DFT results

| formula | space group | case | experiment | theory | result |
|---|---|---|---|---|---|
| MgRh4Ir4 | I4/mmm | wavelength: 633, thickness: 10 | - | PBEsol | b* 2; chroma C* 2; solar absorption efficiency of a flat surface 23 %; daylight transmittance at a film thickness of 10 nm 12 %; spectral width of the hyperbolic region 0.00 eV; absolute reflectance anisotropy between polarizations at 633 nm 5 points |
| monoclinic GaAl5P6 (gallium aluminum phosphide) | #8 | -1.6% uniaxial deformation along [010] | - | PBEsol | lattice constant a 20.18 angstrom; lattice constant b 3.806 angstrom; c 6.727 angstrom; density 2.668 g/cm³; mean nearest-neighbour (NN) spacing 2.356 angstrom; shortest Al–X distance (X in the first shell) 2.356 angstrom |
| orthorhombic BaPdP2 (barium palladium phosphide) | #63 | - | - | r2SCAN | net spin moment 0.0 μB/atom |
| rutile-type SiO2 | - | +1% uniaxial deformation along [100] | unstrained SiO2 (P42/mnm): optical gap 8.75 eV (single crystal, 290 K, optical absorption threshold) | GW (G0W0 from PBE) | theoretical lowest direct bandgap 8.317 eV |